First-principles data

| Formula | Symmetry | Case | Method | Remark | Result | measured |
|---|---|---|---|---|---|---|
| AuPS4 | P-1 | - | DFT-HSE06 | - | calculated smallest valence-to-conduction band separation at the same k-point 2.34 eV; calculated E_g (with SOC) 1.90 eV | - |
| C11H8O4 | P-1 | - | DFT-HSE06 | - | calculated smallest valence-to-conduction band separation at the same k-point 3.44 eV; calculated E_g (with SOC) 3.16 eV | - |
| ZnCaAsCl | R-3m | - | DFT-HSE06 | - | calculated smallest valence-to-conduction band separation at the same k-point 1.78 eV; calculated E_g (with SOC) 1.70 eV | - |
| Cu3MgGeTc3O12 | R3 | - | r2SCAN+U | - | calculated smallest valence-to-conduction band separation at the same k-point 1.00 eV | - |
| CuLaOTe | P4/nmm | - | DFT-HSE06 | - | calculated smallest valence-to-conduction band separation at the same k-point 2.21 eV; calculated E_g (with SOC) 1.98 eV; calculated minimum vertical band gap in the presence of SOC 1.98 eV | band gap = 2.31 eV (293 K, optical absorption edge), band gap = 2.3 eV (ZrCuSiAs type, direct) |
| LiRbSi2Te3 | R3c | - | DFT-HSE06 | - | calculated smallest valence-to-conduction band separation at the same k-point 2.01 eV; calculated E_g (with SOC) 1.83 eV | - |
| GdRbSiSe4 | P21 | - | DFT-HSE06 | - | calculated smallest valence-to-conduction band separation at the same k-point 3.19 eV | - |
| NaAcBe2H8 | P-3 | - | DFT-HSE06 | - | calculated smallest valence-to-conduction band separation at the same k-point 5.01 eV; calculated E_g (with SOC) 4.86 eV; calculated minimum vertical band gap in the presence of SOC 4.89 eV | - |
| Pb2Sr6O | P21/c | - | DFT-HSE06 | - | calculated smallest valence-to-conduction band separation at the same k-point 0.66 eV | - |
| forsterite (Mg2SiO4) | Pnma | - | DFT-HSE06 | - | calculated smallest valence-to-conduction band separation at the same k-point 6.69 eV | optical gap = 7.5 eV (forsterite, single crystal, onset of absorption, possibly excitonic, band gap may be higher, optical transmission) |
| ZrCaN2 | R-3m | - | DFT-HSE06 | - | calculated smallest valence-to-conduction band separation at the same k-point 2.13 eV; calculated E_g (with SOC) 1.38 eV; density 5.02 g/cm3; energy relative to the most stable decomposition products -152 meV/atom | - |
| W2MoTe2S4 | P-6m2 | - | DFT-HSE06 | - | calculated smallest valence-to-conduction band separation at the same k-point 0.68 eV; calculated E_g (with SOC) 0.17 eV; calculated minimum vertical band gap in the presence of SOC 0.50 eV | - |
| KLiAgSbS4 | P31 | - | DFT-HSE06 | - | calculated smallest valence-to-conduction band separation at the same k-point 2.74 eV; calculated E_g (with SOC) 2.67 eV | - |
| NaKRbBr3 | P21/m | - | DFT-HSE06 | - | calculated smallest valence-to-conduction band separation at the same k-point 5.11 eV; calculated E_g (with SOC) 5.03 eV | - |
| C5H7Br3N2 | P21/c | - | r2SCAN+rVV10 | - | calculated smallest valence-to-conduction band separation at the same k-point 4.26 eV | - |
| Mg(BF4)2 | C2/m | - | r2SCAN+rVV10 | - | calculated smallest valence-to-conduction band separation at the same k-point 9.35 eV | - |
| orthorhombic I | Cmce | on the r2SCAN+rVV10 structure | PBE0 | - | calculated smallest valence-to-conduction band separation at the same k-point 2.67 eV | band gap = 1.3 eV |
| Ag2RbSbS4 | P3221 | on the r2SCAN+rVV10 structure | an optimally tuned hybrid with spin-orbit coupling | - | calculated smallest valence-to-conduction band separation at the same k-point 2.32 eV | - |
| Hg3AsS4Br | P63mc | on the r2SCAN structure | DD-r2SCANH with spin-orbit coupling | - | calculated smallest valence-to-conduction band separation at the same k-point 2.87 eV | - |
| MnCr2O8 | P-3 | - | DFT-HSE06 | - | calculated smallest valence-to-conduction band separation at the same k-point 2.91 eV | - |
| Cs2SeO4 | Pnma | - | DFT-HSE06 | - | calculated smallest valence-to-conduction band separation at the same k-point 6.04 eV; calculated E_g (with SOC) 6.04 eV; density 4.30 g/cm3; energy relative to the most stable decomposition products -189 meV/atom | density = 4.4528 g/cm³ (293 K) |
| Ag3Nd2CsTe5 | Cmcm | - | DFT-HSE06 | 4f levels left out | calculated smallest valence-to-conduction band separation at the same k-point 1.73 eV; calculated E_g (with SOC) 1.35 eV; calculated minimum vertical band gap in the presence of SOC 1.54 eV | - |
| In6TeO12 | R-3 | - | DFT-HSE06 | - | calculated smallest valence-to-conduction band separation at the same k-point 2.87 eV; calculated E_g (with SOC) 2.87 eV; calculated minimum vertical band gap in the presence of SOC 2.87 eV | - |
| NF7C | Pc | - | DFT-HSE06 | - | calculated smallest valence-to-conduction band separation at the same k-point 9.26 eV | - |
| C10H11BrO3 | Cc | - | DFT-HSE06 | - | calculated smallest valence-to-conduction band separation at the same k-point 4.86 eV; calculated E_g (with SOC) 4.85 eV | - |
| TlGaSe2 | I-4m2 | - | DFT-HSE06 | - | calculated smallest valence-to-conduction band separation at the same k-point 1.74 eV; calculated E_g (with SOC) 1.03 eV | TlGaSe2 (C2/c): band gap = 1.93 eV (indirect) |
| Al2CuAgTe4 | I-4 | - | DFT-r2SCAN | - | calculated smallest valence-to-conduction band separation at the same k-point 1.56 eV | - |
| Os2NiBa3O9 | P-3m1 | - | r2SCAN+U | - | calculated smallest valence-to-conduction band separation at the same k-point 1.15 eV; calculated E_g (with SOC) 0.97 eV | - |
| CrBa2N3 | P-1 | - | DFT-HSE06 | - | calculated smallest valence-to-conduction band separation at the same k-point 1.70 eV; calculated E_g (with SOC) 1.66 eV | - |
| Pt2MgCuO6 | Cmmm | - | DFT-HSE06 | - | calculated smallest valence-to-conduction band separation at the same k-point 2.48 eV; calculated E_g (with SOC) 2.33 eV | - |
| K5O2Cl | I4/mcm | - | DFT-HSE06 | - | calculated smallest valence-to-conduction band separation at the same k-point 2.28 eV; calculated E_g (with SOC) 2.27 eV | - |
| TmEr2K3O6 | C2/m | - | DFT-HSE06 | 4f levels left out | calculated smallest valence-to-conduction band separation at the same k-point 5.70 eV | - |